Simulation summary

Within r²SCAN+rVV10, tetragonal B2C2Ca (I4/mcm) is found to have a ρ of 2.72 g/cm3, a decomposition energy ΔEd (compound minus competing phases) of -76 meV atom⁻¹ and a cohesive energy of the solid of 6.48 eV/atom. Within r²SCAN+D4, rocksalt yttrium monosulfide (Fm-3m) is found to have a c33 of 251 GPa, a c44 of 26.8 GPa and a c66 of 26.8 GPa. Experiment gives it a C44 of 30 GPa. Within r²SCAN+rVV10, monoclinic AsBiTe3 (P21/m) (remark: without LO-TO splitting) is found to have a highest-frequency Γ mode without LO–TO splitting of 192 1/cm. half-Heusler AuLiSb was studied in r²SCAN, where its interband contribution to ε2 at 3 eV equals 2.9 and its interband contribution to ε2 at 5 eV equals 10. tetragonal Al2Sb4SnZn (I-42m) was studied in r²SCAN, where its minimum optical phonon frequency ω_min at the Γ point (imaginary modes negative) equals 59.73 1/cm. Yb2Si2O7 (C2/m) was studied in HSE06, where its theoretical Eg (direct) equals 4.80 eV. Within r²SCAN, rhombohedral Al7La3Mg2 (R-3m) is found to have a Mg-site Vzz of -0.56 ×10²¹ V/m², a quadrupole asymmetry parameter for magnesium of 0.00, an abs(CQ) for Mg of 2.69 MHz and a highest-frequency Mg NQR line of 0.806 MHz. Within r²SCAN, hexagonal Pb3Y5 (P63/mcm) is found to have a modulus of hydrostatic compression of 61.4 GPa. Within r²SCAN, hexagonal GaO3Sc (P63cm) is found to have a first moment of the normalized scandium partial phonon density of states of 273 1/cm, a first moment of the normalized gallium partial phonon density of states of 250 1/cm and a first moment of the normalized oxygen partial phonon density of states of 461 1/cm. KCdPaCl6 (P-31c) was studied in r²SCAN+rVV10, where its magnetic moment per atom equals 0.22 μB/atom. Within r²SCAN, Sr2CaPd4Sb3 (P-4m2) is found to have a second-order elastic constant C11 of 111 GPa, a second-order elastic constant C12 of 39.8 GPa, a second-order elastic constant C13 of 62.5 GPa, a second-order elastic constant C33 of 98.1 GPa, a second-order elastic constant C44 of 13.1 GPa and a second-order elastic constant C66 of 28.0 GPa. Within HSE06, interstitial Se in Mg2GeSe4 (Pnma) (remark: further charges may be stable) is found to have a charge-state transition level (+2/0) referenced to the VBM of 0.50 eV, a charge-state transition level (+2/0) under the CBM of 1.92 eV, a charge-state transition level (0/-2) referenced to the VBM of 2.41 eV and a charge-state transition level (0/-2) under the CBM of 0.02 eV. orthorhombic GaSc2Zn2 (Cmmm) was studied in r²SCAN, where its bulk resistivity times mean free path along the axis where the product is largest equals 14.2 ×10⁻¹⁶ Ω m². Within r²SCANh, CrNbVO6 (P42nm) is found to have an Eg (r2SCANh) of 1.71 eV and a ΔEg (smallest vertical gap minus band gap, r²SCANh) of 0.09 eV. Ba2Ir3CuSb4 (P-4m2) was studied in r²SCAN, where its volume-normalised absorption cross-section of a small spherical particle in water over 400–700 nm equals 25 μm²/μm³ and its volume-normalised absorption cross-section of a small spherical particle in water over 700–1350 nm equals 7.9 μm²/μm³. Within r²SCAN+rVV10, monoclinic Ag5PTe6 (C2/m) is found to have a number of electrons in occupied 4d states per Ag atom of 9.8, a DOS-weighted average of E − EF over occupied Ag 4d states of -4.59 eV, a number of electrons in occupied 3p states per P atom of 3.2, a DOS-weighted average of E − EF over occupied P 3p states of -4.21 eV, a number of electrons in occupied 5s states per Te atom of 1.9 and a DOS-weighted average of E − EF over occupied Te 5s states of -11.39 eV. Within r²SCAN, tetragonal Ru2Ta2Y (I4/mmm) is found to have a theoretical band gap including spin-orbit coupling of 0.00 eV. Within r²SCAN, trigonal Be7Cu20O40Zn3 (P3m1) is found to have a ΔEf of -1.11 eV/atom. Re_{Mn} in full-Heusler Cu2InMn (1 in every 8 substituted) was studied in r²SCAN, where its D(E) averaged from about 0.4 eV below to about 0.4 eV above EF equals 0.308 states/eV per atom, its near-EF spin polarization equals -22.13 % and its largest single-site spin moment (m_max) equals 4.113 μB. Within r²SCAN, tetragonal LaNaNb2O7 (I-4m2) is found to have a theoretical band-gap energy of 2.07 eV. Within r²SCAN+rVV10 shifted to the HSE06 gap, monoclinic Li2Rb2S4U (C2/m) is found to have a RI (long-wavelength limit) of 2.02, an electronic contribution to the dielectric constant of 4.07, a refractive index at a wavelength of 589 nm of 2.09, a long-wavelength birefringence of 0.113, a birefringence at 589 nm of 0.150 and a νd of 17. Within BLYP, orthorhombic Au10CrTi (Pmmm) (superlattice period 1 + 1) is found to have a D(E) averaged from about 0.4 eV below to about 0.4 eV above EF of 0.588 states/eV per atom, a near-EF spin polarization of 18.42 % and a largest single-site spin moment (m_max) of 3.864 μB. the WSe2(0001)/LaCuOS(001) interface was studied in r²SCAN+rVV10 with HSE06 band edges, where its valence-band offset (WSe2 minus LaCuOS) equals -0.48 eV and its conduction-band offset (WSe2 minus LaCuOS) equals -1.92 eV. Within r²SCAN, trigonal NpRh3Zn2 (P-3m1) is found to have a number of electrons in occupied 3d states per Zn atom of 10 and a DOS-weighted average of E − EF over occupied Zn 3d states of -7.26 eV. monoclinic Ca4FeO5 (C2/m) was studied in r²SCAN+U, where its conduction-band density-of-states effective mass equals 1.5 m0, its Nc at room temperature equals 4.5e+19 per cm³, its splitting between the lowest CB and the next like-spin CB equals 0.25 eV, its effective mass (holes) equals 35 m0, its hole DOS effective mass equals 18 m0 and its effective density of states at the valence band edge at room temperature equals 2e+21 per cm³. tetragonal AlInSrTe4 (P4/nbm) was studied in r²SCAN+rVV10, where its second-order elastic constant C11 equals 41.1 GPa, its second-order elastic constant C12 equals 18.7 GPa, its second-order elastic constant C13 equals 14.3 GPa, its second-order elastic constant C33 equals 67.8 GPa, its second-order elastic constant C44 equals 14.6 GPa and its second-order elastic constant C66 equals 17.5 GPa. Within r²SCAN with HSE06 band edges, Eu_{Ba} in monoclinic Ba2O3Zn (C2/c) (Wyckoff position 8f (0.24, 0.1, 0.93)) is found to have a free-to-bound emission linewidth at room temperature (hole capture in charge state 0) of 0.52 eV. Within r²SCAN+U, triclinic Ca4FeMg3O24Si8 (P1) is found to have a ΔEf of -3.19 eV/atom. tetragonal AgBa2O6Sb (I4/m) (at 300 kelvin) was studied in r²SCAN, where its median heat-carrier speed in the most thermally conductive direction equals 2.1 km/s and its τ_median of heat carriers along the axis of largest κ equals 3.6 ps. Within r²SCAN, a (210)-oriented surface of FeSi-type SiTc is found to have a surface energy of 2.62 J/m^2. Within r²SCAN, rhombohedral LaPSeSr (R3m) (+1.6% biaxial strain parallel to (0001)) is found to have a static εr of 18.7. Within r²SCAN shifted to the HSE06 gap + spin-orbit coupling, triclinic Bi2Cl7Na (P-1) is found to have a n (λ = 589 nm, E at 27° to a) of 2.17, a refractive index (589 nm, 29° from c) of 2.20 and a refractive index at 589 nm in a direction 12° from the b axis of 2.21.